With HSE06, we obtain for Mn3Sb(PO4)4 (Cm) a calculated VBM–CBM gap of 0.2 eV. Calculations on Au2HgGeTe4 (I-42m) (uniaxially strained by -0.5% along [100]) with OFR2 yield a calculated VBM–CBM gap of 0.0 eV. Calculations on Zr2N (I41/amd) with HSE06 yield a calculated VBM–CBM gap of 0.0 eV. With G0W0 with spin-orbit coupling, we obtain for NaBiS2 (C2/c) a calculated VBM–CBM gap of 0.9 eV. When NaBiS2 (alloy, Fm-3m) is measured, the band gap is 1.4 eV (nanostructure, optical absorption).